{"formula": "CaAuB", "sg": "P-6m2", "xc": "r2SCAN+rVV10", "enthalpy of formation [eV atom⁻¹]": -0.17}
{"formula": "tetragonal BaMgSi", "sg": "P4/nmm", "xc": "DFT (r2SCAN)", "enthalpy of formation [eV atom⁻¹]": -0.48}
{"formula": "Ti2SnZrS8", "sg": "P3m1", "xc": "hybrid DFT (HSE06)", "remark": "doubtful: it includes the strain energy of another functional's geometry", "enthalpy of formation [eV atom⁻¹]": -1.22}
{"formula": "triclinic C₂₆H₂₈N₆", "sg": "P1̄", "xc": "r2SCAN+rVV10", "enthalpy of formation [eV atom⁻¹]": -0.01}
{"formula": "CaUO2(SeO3)2", "sg": "P-1", "xc": "DFT (r2SCAN)", "enthalpy of formation [eV atom⁻¹]": -2.17}
{"formula": "AgCN", "sg": "R3m", "measured": "formation enthalpy 146 kJ/mol (298 K, tabulated standard enthalpy)", "xc": "r2SCAN+rVV10", "enthalpy of formation [eV atom⁻¹]": 0.49}
{"formula": "cubic CaTe₂", "sg": "Pa3̄", "xc": "r2SCAN+rVV10", "enthalpy of formation [eV atom⁻¹]": -1.20}
{"formula": "cubic V₆FeRu", "sg": "Pm3̄", "xc": "DFT (r2SCAN)", "enthalpy of formation [eV atom⁻¹]": -0.18}
{"formula": "monoclinic SrY₂F₈", "sg": "C2/m", "xc": "r2SCAN+rVV10", "enthalpy of formation [eV atom⁻¹]": -4.46}
{"formula": "Na3RuF7", "sg": "Cm", "xc": "DFT-PBEsol", "enthalpy of formation [eV atom⁻¹]": -2.28}
{"formula": "monoclinic Ca₃SnSi₂O₉", "sg": "P2₁/c", "xc": "DFT (r2SCAN)", "enthalpy of formation [eV atom⁻¹]": -3.03}